Simulation summary

When Ca<sub>2</sub>YScSe<sub>4</sub> in P2/m, no. 10 is calculated with r2SCAN, the E_above_hull is 40 meV/atom, the E<sub>coh</sub> per atom is 4.89 eV atom⁻¹, the total DOS at the Fermi energy is 0.44 per eV per atom, the band value of the electronic specific heat coefficient is 8.24 mJ/(mol K²) and the crystallographic density D<sub>x</sub> is 4.61 g cm⁻³.
We ran r2SCAN on Sc<sub>2</sub>TaN<sub>3</sub> in Pnma, no. 62 and found that its E_above_hull is 85 meV/atom, its E<sub>coh</sub> per atom is 6.95 eV atom⁻¹, its total DOS at the Fermi energy is 0.25 per eV per atom, its band value of the electronic specific heat coefficient is 3.48 mJ/(mol K²), its crystallographic density D<sub>x</sub> is 7.95 g cm⁻³ and its heat of formation with spin-orbit effects included is -1.887 eV atom⁻¹.
When MgPd<sub>2</sub>PtB in P4/mmm, no. 123 is calculated with r2SCAN, the E_above_hull is 80 meV/atom, the E<sub>coh</sub> per atom is 4.86 eV atom⁻¹, the total DOS at the Fermi energy is 0.50 per eV per atom, the band value of the electronic specific heat coefficient is 5.90 mJ/(mol K²), the crystallographic density D<sub>x</sub> is 10.19 g cm⁻³ and the heat of formation with spin-orbit effects included is -0.492 eV atom⁻¹.
We ran r2SCAN on BaSr3Pd8 in R3m and found that its E_above_hull is 7 meV/atom, its E<sub>coh</sub> per atom is 4.00 eV atom⁻¹, its total DOS at the Fermi energy is 0.29 per eV per atom, its band value of the electronic specific heat coefficient is 8.2 mJ/(mol K²) and its crystallographic density D<sub>x</sub> is 8.43 g cm⁻³.
When AlNbO4 (C2/m) is measured, the heat capacity is 98.88 J/(mol K) (polycrystal, 273 K, DSC). When monoclinic AlNbO<sub>4</sub> is calculated with PET-OMAD-S (machine-learned potential), the average linear CTE at 300 K is 3.641 ppm/°C, the mean Gruneisen parameter ⟨γ⟩ (300 K) is 0.779, the isobaric heat capacity at 300 K is 106.86 J/(mol K) and the S at 298.15 K is 92.16 J/(mol K).
When Zn<sub>2</sub>Mo<sub>3</sub>O<sub>8</sub> in P6<sub>3</sub>mc, no. 186 is calculated with r2SCAN+U, the S<sub>vib</sub>(50 K) is 9 J/(mol K), the S<sub>vib</sub>(100 K) is 44 J/(mol K), the S<sub>vib</sub>(200 K) is 135 J/(mol K), the S<sub>vib</sub>(298 K) is 221 J/(mol K), the S<sub>vib</sub>(600 K) is 411 J/(mol K) and the S<sub>vib</sub>(1000 K) is 568 J/(mol K).
When SrAgAuZn in R3m, no. 160 is calculated with r2SCAN, the E_above_hull is 47 meV/atom, the E<sub>coh</sub> per atom is 2.82 eV atom⁻¹, the total DOS at the Fermi energy is 0.39 per eV per atom, the band value of the electronic specific heat coefficient is 3.72 mJ/(mol K²), the crystallographic density D<sub>x</sub> is 8.00 g cm⁻³ and the heat of formation with spin-orbit effects included is -0.435 eV atom⁻¹.
When MoCr<sub>2</sub>MnB<sub>4</sub> in Pmm2, no. 25 is calculated with r2SCAN, the E_above_hull is 35 meV/atom, the E<sub>coh</sub> per atom is 5.50 eV atom⁻¹, the total DOS at the Fermi energy is 0.49 per eV per atom, the band value of the electronic specific heat coefficient is 9.20 mJ/(mol K²) and the crystallographic density D<sub>x</sub> is 6.94 g cm⁻³.
When Sr<sub>3</sub>Ge<sub>2</sub>O<sub>7</sub> in I4/mmm, no. 139 is calculated with r2SCAN, the C<sub>V</sub>,m at 50 K is 31 J/(mol K), the C<sub>V</sub>,m at 100 K is 103 J/(mol K), the C<sub>V</sub>,m at 200 K is 197 J/(mol K), the C<sub>V</sub>,m at 298 K is 240 J/(mol K), the C<sub>V</sub>,m at 600 K is 282 J/(mol K) and the C<sub>V</sub>,m at 1000 K is 293 J/(mol K).
We ran r2SCAN on Ba<sub>3</sub>Ge<sub>6</sub>O<sub>9</sub>N<sub>4</sub> in P3, no. 143 and found that its C<sub>V</sub>,m at 50 K is 95 J/(mol K), its C<sub>V</sub>,m at 100 K is 205 J/(mol K), its C<sub>V</sub>,m at 200 K is 334 J/(mol K), its C<sub>V</sub>,m at 298 K is 407 J/(mol K), its C<sub>V</sub>,m at 600 K is 499 J/(mol K) and its C<sub>V</sub>,m at 1000 K is 528 J/(mol K).
When TiNb<sub>2</sub>C<sub>2</sub> in C2/c, no. 15 is calculated with r2SCAN+DMFT at 600 K with a fixed double counting, the smaller of the magnetic-ion shares of the valence and conduction band edge states in DMFT, taken as 0 when no gap exists or a wide band sets it is 0.00 % and the electronic heat capacity coefficient by DMFT is 8.75 mJ/(mol K²).
We ran PBEsol+DMFT on HfTi<sub>2</sub>Al<sub>4</sub> in I4/mmm, no. 139 and found that its electronic specific-heat coefficient γ is 14.084 mJ/(mol K²).
When Mn<sub>3</sub>Pd<sub>12</sub>Sn in P4/mmm, no. 123 is calculated with r2SCAN, the E_above_hull is 10 meV/atom, the E<sub>coh</sub> per atom is 4.27 eV atom⁻¹, the total DOS at the Fermi energy is 0.76 per eV per atom, the band value of the electronic specific heat coefficient is 28.6 mJ/(mol K²), the crystallographic density D<sub>x</sub> is 10.69 g cm⁻³ and the heat of formation with spin-orbit effects included is -0.385 eV atom⁻¹.
We ran PBEsol+DMFT on TiRu2Al5 in Pmmm and found that its electronic specific-heat coefficient γ is 6.280 mJ/(mol K²).
We ran r2SCAN+rVV10 on K<sub>2</sub>PrBr<sub>5</sub> in Pnma, no. 62 and found that its S<sub>vib</sub>(50 K) is 67.2 J/(mol K), its S<sub>vib</sub>(100 K) is 164.0 J/(mol K), its S<sub>vib</sub>(200 K) is 288.8 J/(mol K), its S<sub>vib</sub>(298 K) is 365.6 J/(mol K), its S<sub>vib</sub>(600 K) is 503.2 J/(mol K) and its S<sub>vib</sub>(1000 K) is 604.8 J/(mol K).
When α-UOF<sub>4</sub> is calculated with r2SCAN, the C<sub>V</sub>,m at 50 K is 39.0 J/(mol K), the C<sub>V</sub>,m at 100 K is 74.4 J/(mol K), the C<sub>V</sub>,m at 200 K is 109.8 J/(mol K), the C<sub>V</sub>,m at 298 K is 125.4 J/(mol K), the C<sub>V</sub>,m at 600 K is 141.6 J/(mol K) and the C<sub>V</sub>,m at 1000 K is 146.4 J/(mol K).
When Ba2NiZnAs2 in P-6m2 is calculated with PBEsol+DMFT, the electronic specific-heat coefficient γ is 10.476 mJ/(mol K²).
We ran PBEsol+DMFT on FeCuZn<sub>6</sub> in P4/mmm, no. 123 (remark: not the ground state) and found that its electronic specific-heat coefficient γ is 82.56 mJ/(mol K²).
We ran r2SCAN on La<sub>2</sub>Zn<sub>2</sub>Si<sub>3</sub> in Cmcm, no. 63 and found that its E_above_hull is 104 meV/atom, its E<sub>coh</sub> per atom is 4.11 eV atom⁻¹, its total DOS at the Fermi energy is 0.35 per eV per atom, its band value of the electronic specific heat coefficient is 5.74 mJ/(mol K²) and its crystallographic density D<sub>x</sub> is 5.68 g cm⁻³.
We ran r2SCAN on Fe<sub>2</sub>Si in P-3m1, no. 164 and found that its S<sub>vib</sub>(50 K) is 1.2 J/(mol K), its S<sub>vib</sub>(100 K) is 10.2 J/(mol K), its S<sub>vib</sub>(200 K) is 37.8 J/(mol K), its S<sub>vib</sub>(298 K) is 61.5 J/(mol K), its S<sub>vib</sub>(600 K) is 109.5 J/(mol K) and its S<sub>vib</sub>(1000 K) is 146.7 J/(mol K).
When Sc<sub>3</sub>MgZn<sub>4</sub> in I4/mmm, no. 139 is calculated with r2SCAN, the E_above_hull is 0.0 meV/atom, the E<sub>coh</sub> per atom is 2.83 eV atom⁻¹, the total DOS at the Fermi energy is 0.40 per eV per atom, the band value of the electronic specific heat coefficient is 7.52 mJ/(mol K²) and the crystallographic density D<sub>x</sub> is 4.86 g cm⁻³.
We ran r2SCAN on Mn<sub>3</sub>Pd<sub>5</sub> in Cmmm, no. 65 and found that its E_above_hull is 2 meV/atom, its E<sub>coh</sub> per atom is 4.25 eV atom⁻¹, its total DOS at the Fermi energy is 0.29 per eV per atom, its band value of the electronic specific heat coefficient is 5.52 mJ/(mol K²) and its crystallographic density D<sub>x</sub> is 9.75 g cm⁻³.
We ran r2SCAN, harmonic on PtZnSi in F-43m, no. 216 and found that its ω<sub>upper</sub>/ω<sub>lower</sub> of the lowest phonon gap (r2SCAN, 1 if none) is 1.24, its DFT-r2SCAN zero point energy is 31.1 meV/atom and its harmonic vibrational entropy at 298 K from r2SCAN is 109.5 J/(mol K).
We ran first-order quasi-harmonic phonons in HSE06 (with r2SCAN's k-mesh correction) on BeGeN<sub>2</sub> in I-42d, no. 122 and found that its HSE06 direction-averaged linear CTE at 300 K is 3.7 ppm/°C, its linear expansion coefficient α averaged over 300–1000 K with the HSE06 hybrid functional is 6.0 ppm/°C, its mode-averaged Gruneisen parameter ⟨γ⟩ from HSE06 at T = 300 K is 0.88, its HSE06-calculated thermal pressure slope α<sub>V</sub>·K<sub>T</sub> at 300 K is 2.30 MPa/K, its HSE06 bulk modulus (Reuss average) at 300 K is 206.1 GPa and its isobaric molar heat capacity at 300 K using the HSE06 hybrid functional is 58.0 J/(mol K).